DFT results

crystal  space group  theory  result  expt.
B20 manganese monosilicide  #198  DFT-r2SCAN  plasma energy 2.83 eV; r.m.s. Fermi speed 3.79 ×10⁵ m/s; ρ0λ product 24.0 ×10⁻¹⁶ Ω m²; current spin polarization -79 %  plasma energy = 2.32 eV (from 10 to 300 K, by infrared reflectance and ellipsometry, on a single crystal)
Li2Pd3P  #166  DFT-r2SCAN  plasma energy 4.46 eV; r.m.s. Fermi speed 6.12 ×10⁵ m/s; ρ0λ product 15.8 ×10⁻¹⁶ Ω m²; lowest Drude plasma frequency 4.33 eV; Drude plasma energy (maximum over directions) 4.69 eV; product of bulk resistivity and mean free path (ρ0λ) along the optimal axis 13.4 ×10⁻¹⁶ Ω m²  -
In2Ga8Al  #123  DFT-r2SCAN  plasma energy 7.76 eV; r.m.s. Fermi speed 10.7 ×10⁵ m/s; ρ0λ product 9.18 ×10⁻¹⁶ Ω m²; lowest Drude plasma frequency 6.66 eV; Drude plasma energy (maximum over directions) 8.26 eV; product of bulk resistivity and mean free path (ρ0λ) along the optimal axis 8.29 ×10⁻¹⁶ Ω m²  -
La10In3As3  #189  DFT-r2SCAN  plasma energy 1.36 eV; r.m.s. Fermi speed 1.75 ×10⁵ m/s; ρ0λ product 51.2 ×10⁻¹⁶ Ω m²; lowest Drude plasma frequency 1.35 eV; Drude plasma energy (maximum over directions) 1.37 eV; product of bulk resistivity and mean free path (ρ0λ) along the optimal axis 51.2 ×10⁻¹⁶ Ω m²  -